According to DD-RSH-CAM, Cl on S's site in Ta2Sb2S7 (Imm2) (site 4d at 0 0.39 0.58) (remark: further charges may be stable) has a (+/0) CTL above the VBM of 0.65 eV and a (+/0) CTL below the CBM of 0.01 eV. At the r2SCAN+rVV10 level, LaTaON2 (Fmmm, #69) shows a net magnetic moment μ of 0.00 μB/atom. At the r2SCAN+rVV10 level, cubic Si(100) covered by skutterudite IrAs3(100) shows a W_sep of 2.28 J m-2, a shortest interatomic distance across the interface of 2.31 angstrom and an interface dipole barrier of 0.671 eV. According to r²SCAN, AgCuVO4 (I-4, #82) has a mean phonon frequency ⟨ω⟩ for Ag atoms of 82 cm^-1, a mean phonon frequency ⟨ω⟩ for Cu atoms of 183 cm^-1, a mean phonon frequency ⟨ω⟩ for V atoms of 385 cm^-1 and a mean phonon frequency ⟨ω⟩ for O atoms of 415 cm^-1. According to r2SCAN+U, Mg2MnTaO6 (P21/m) has a nearest-neighbour bond length d(Mn–O) of 1.92 angstrom, a nearest-neighbour bond length d(Ta–O) of 1.94 angstrom and a nearest-neighbour bond length d(Mg–O) of 2.03 angstrom. According to r²SCAN, a (21-31)-oriented surface of Hf2TaW3 (R-3m, #166) has a γ_surf of 3.20 J m-2. According to r²SCAN, CsSb(SO4)F2 (Pna21, #33) has a computed minimum direct energy gap of 5.44 eV and a bandgap calculated with spin–orbit coupling (SOC) of 5.20 eV. At the r2SCAN+rVV10 level, C14H8Se2 (Pbca, #61) (under 4 GPa) shows an average volume per atom of 9.4 Å³ per atom. When C14H8Se2 (Pbca) at ambient pressure is measured, the volume is 11.95 Å³/atom (293 K, diffraction). At the r2SCAN+U level, LiVMoO4Cl (P21/m) shows a largest sphere-integrated spin magnetic moment of 2.05 μB. According to HSE06, the (010) surface of PtNiCu6 (C2/m) (5.5 Å film) has a computed energy band gap of 0.00 eV. According to r²SCAN, Ni2Pd9Pt (P4/mmm, #123) has a N(E_F) of 1.19 per eV per atom. According to r2SCAN+rVV10, Au (Fm-3m) has a K_0 of 168 GPa. Measurements on it find a bulk modulus of 172 GPa (298 K, adiabatic, polycrystalline average). At the HSE06 level, tetragonal CuGaS2(103) on a tetragonal CuInS2(103) substrate (remark: not checked against measurements) shows a barrier height for holes going from CuGaS2 to CuInS2 of -0.07 eV and a barrier height for electrons going from CuInS2 to CuGaS2 of 0.92 eV. According to r²SCAN, RbAgGeF6 (P312, #149) has a principal EFG component V_zz at the Rb site of -1.00 ×10²¹ V/m², an EFG asymmetry parameter η at the Rb site of 0.00, a Rb quadrupolar coupling constant C_Q (absolute value) of 3.24 MHz, a Rb NQR frequency ν_NQR (highest line) of 1.62 MHz, a principal EFG component V_zz at the Ag site of 6.41 ×10²¹ V/m² and an EFG asymmetry parameter η at the Ag site of 0.00. According to r2SCAN+U, LaNpF6 (Amm2, #38) has an average volume per atom of 13.6 Å³ per atom. At the r²SCAN level, CoIrAl2 (Fm-3m, #225) shows a DOS at E_F with SOC of 0.24 per eV per atom and a cohesive energy with SOC of 5.36 eV atom⁻¹.